DFT results

When MgFe2O4 (P4122) is measured, the volume is 9.98 Å³/atom (diffraction). HSE06+D3 gives MgFe2O4 (space group Imma) (remark: D3 may have made this false) an atomic volume of 10 Å3/atom. DFT-r2SCAN gives the (011) surface of ScRhSi2 (space group Pnma) a work function of 3.3 eV. DFT-HSE06 predicts that K2AgCoF6 (space group Immm, orthorhombic) has a largest magnitude of the magnetisation integrated over one Co-centred atomic sphere of 3.18 μ_B. r2SCAN+U predicts that Cu2V3Sb(PO4)6 (space group P1, triclinic) has an E_f of -2.2 eV atom⁻¹. DFT-r2SCAN predicts that Ca2LaRuO6 (space group Pc, monoclinic) (T = 600 K) has a cutoff frequency for 50% of the phonon heat transport in 100 nm grains of 53 cm⁻¹ and a cutoff frequency for 90% of the phonon heat transport in 100 nm grains of 289 cm⁻¹. DFT-r2SCAN predicts that Cd3BeS4 (space group I-42m, tetragonal) has a V(300 K) of 22.24 Å3/atom, a theoretical density at a temperature of 300 K of 4.43 g/cm3 and a bulk modulus K0 in the static approximation of 68 GPa. DFT-HSE06 predicts that the C_N-Cd_Ga associate in GaN (remark: C_N–Cd_Ga(+4) may not be converged; the host may rearrange around C_N(+3)) has an Eb for (C_N–Cd_Ga)^{4+} from C_N^{3+} + Cd_Ga^{1+} (isolated defects minus complex) of 4.55 eV. DFT-HSE06 predicts that C on N's site next to C on N's site in wurtzite AlN (space group P63mc) has an Eb for EF at midgap (isolated defects minus complex) of -0.57 eV, an Eb for EF at the CBM (isolated defects minus complex) of -0.57 eV and an Eb for neutral defects (isolated defects minus complex) of 0.60 eV. DFT-r2SCAN gives Ti4Mn3Cu (space group Pmmm, orthorhombic) a maximum ρλ over the transport axes of 14.2 ×10⁻¹⁶ Ω m² and a transport spin polarization of 27 %. r2SCAN+rVV10 predicts that Cs4IO5 (space group I4, tetragonal) has a hole effective density of states (Nv) at 300 K of 6.5e+20 per cm³, a spacing between the uppermost valence band and the next one of like spin of 0.95 eV and a separation of the valence-band edges of the two spin channels of 0.89 eV. HSE06+SOC gives holes in wurtzite-derived Zn2PN3 a Seebeck coefficient α for a doping density of 1e+18/cm³ at 300 K of 563 μV/K, a Seebeck coefficient α for a doping density of 1e+19/cm³ at 300 K of 367 μV/K, a Seebeck coefficient α for a doping density of 1e+20/cm³ at 300 K of 189 μV/K and a Seebeck coefficient α for a doping density of 1e+21/cm³ at 300 K of 92 μV/K. r2SCAN with HSE06 band edges gives Si on Ge's site in GeSi2O6 (space group C2/c) (in the growth that favours it most) (remark: Its formation energy is below zero at every Fermi level, so either the crystal takes up this defect in bulk, or a competing phase that would limit it isn't listed) a formation energy at the VBM for charge state 0 of -0.36 eV. strained cells' stresses (r2SCAN) gives Se5S (space group P2/c, monoclinic) (temperature: 600, bands: hse06, carriers: holes, doping: 19) a longitudinal elastic modulus (AMSET input) of 20 GPa. DFT-HSE06 predicts that the H_N defect in a-O-Si-N (36.4 at.% Si and 18.2 at.% N, balance O) (mean across sites) (remark: this method missed its lab check in oxides; a learned potential made the glass; HSE06 spreads holes too much in silica; only 1 of 6 sites gave a value) has an ε_vert(-1→0) − E_VBM of 0.82 eV and a vertical charge transition level below the CBM, charge -1 to 0 of 4.26 eV. DFT-PBEsol gives La4GeSe3 (space group I4/mmm, tetragonal) a density of 6.44 g/cm3, an energy relative to competing phases of -6 meV/atom and a density of states at the Fermi energy of 0.41 per eV per atom. r2SCAN+rVV10 shifted to the HSE06 gap gives NiS2 (space group R-3m) a computed absorption onset relative to the band gap of 0.50 eV, a threshold energy for direct absorption of 10 per micrometer of 1.14 eV, a 589 nm absorption coefficient due to k-conserving transitions of 64 per μm and an ideal PCE at 0.5 μm absorber thickness (direct transitions only) of 11.6 %. rev-vdW-DF2 gives Zr2PtS4Se2 (space group Cm) an atomic volume of 22 Å3/atom. r2SCAN+U predicts that Ba4Mn3ScO12 (space group R-3m, rhombohedral) (T = 600 K) has a lattice thermal conductivity (kL) of 2.2 W m-1 K-1, an isotope-pure lattice thermal conductivity (LTC) of 2.2 W m-1 K-1, a lattice thermal conductivity κL for 100 nm grains of 1.8 W m-1 K-1, a lattice thermal diffusivity of 0.74 mm²/s, an isochoric heat capacity per unit volume of 2.94 MJ/(m³ K) and a heat-capacity-weighted anharmonic linewidth-to-frequency ratio in percent of 3.8. r2SCAN+U and HSE06 gives MnTe6O13 (space group R-3, rhombohedral) a highest infrared-active longitudinal optical mode frequency of 796 cm⁻¹. DFT-HSE06 gives the H_i defect in ordered Mg0.5Zn0.5Te (space group I-42d, tetragonal) a transition level ε(1+/1−) measured from the VBM of 1.25 eV and a transition level ε(1+/1−) measured down from the CBM of 1.54 eV. DFT-r2SCAN predicts that MnPt5Zn6 (space group Cmmm, orthorhombic) has an average volume of manganese atoms by Bader partitioning of 11.4 Å3, an average volume of platinum atoms by Bader partitioning of 18.9 Å3 and an average volume of zinc atoms by Bader partitioning of 10.8 Å3. DFT-r2SCAN gives Ag3Zn4 (space group P63/m, hexagonal) an atomic volume of 15 Å3/atom. DFT-r2SCAN gives Ca3Ag2Ga4 (space group C2/m, monoclinic) a N(EF) of 0.38 per eV per atom. DFT-r2SCAN gives NaSc4F12 (space group I4/mmm, tetragonal) an orbital-resolved DOS at EF for Sc 3d (eV⁻¹ per Sc atom) of 1.15 and an orbital-resolved DOS at EF for F 2p (eV⁻¹ per F atom) of 0.014. DFT-r2SCAN predicts that Na6Mg(SO4)4 (space group P21/c) has a mean Bader charge on sodium atoms of 0.90 e, a mean Bader charge on magnesium atoms of 1.80 e, a mean Bader charge on sulfur atoms of 4.09 e and a mean Bader charge on oxygen atoms of -1.47 e. r2SCAN+SOC gives Na2Li6PtO6 (space group R-3, rhombohedral) a valence-band spin-splitting energy of 0.00 meV, a valence-band spin-splitting strength αv of 0.00 eV Å, an energy separation of the spin-split conduction bands of 0.00 meV and a spin-splitting parameter α of the conduction band of 0.00 eV Å. DFT-r2SCAN predicts that Fe2TaGe (space group Fm-3m, cubic) has a plasma energy of 3.69 eV, an rms electron group velocity at EF of 5.08 ×10⁵ m/s and a ρλ of 19.5 ×10⁻¹⁶ Ω m². DFT-r2SCAN gives SnSi2O6 (space group C222, orthorhombic) (at a pressure of 5 GPa) a conduction-band effective mass of 0.62 m_0. r2SCAN+U predicts that Ba6UO8 (space group Fm-3m, cubic) has a C11 of 113 GPa, a C12 of 47.9 GPa and a C44 of 36.4 GPa. r2SCAN+SOC gives Ag3PS4 (space group P-43n, cubic) (remark: The undoped crystal's own electrons and holes change the coefficient by 10 μV/K or more up to 10¹⁸ per cm³ at 900 K, and the second set's often at heavier doping and lower temperature too. Those values hang on the gap, and on giving electrons and holes the same relaxation time. r2SCAN usually makes a gap too narrow. HSE06 gives these bands a gap of 1.86 eV) an intrinsic conductivity per unit relaxation time (σ/τ) at T = 900 K of 0.0059 ×10¹⁸ per Ω m s. When Li2CdGeO4 (Pmn21) is measured, the volume is 11.65 Å³/atom (diffraction). DFT-r2SCAN predicts that wurtz-stannite Li2CdGeO4 has a V(300 K) of 11.80 Å3/atom, a theoretical density at a temperature of 300 K of 4.62 g/cm3 and a bulk modulus K0 in the static approximation of 78 GPa. DFT-r2SCAN predicts that Zr2TiAl3 (space group P63/mmc, hexagonal) has an elastic shear modulus of 67 GPa.